Q: What does hybrid DFT (HSE06) give for F6GaK2Li (Fm-3m) (P = 2.5 GPa)?
A: The average volume per atom is 12.3 Å3/atom.

Task: estimate the SOGGA11 result for B2Fe (P6/mmm) (remark: doubtful: it relaxed to a cell whose proportions differ from the given one's by over 8%).
Answer: average volume per atom 8.2 Å3/atom
Experimentally, it has a volume of 8.12 Å³/atom (diffraction).

Q: What does DFT (r2SCAN) give for O6RbTlV2 (C2/c)?
A: The average volume per atom is 18.3 Å3/atom.

Task: estimate the DFT (r2SCAN) result for Ta4Fe3 (I4/mmm).
Answer: average volume per atom 15.2 Å3/atom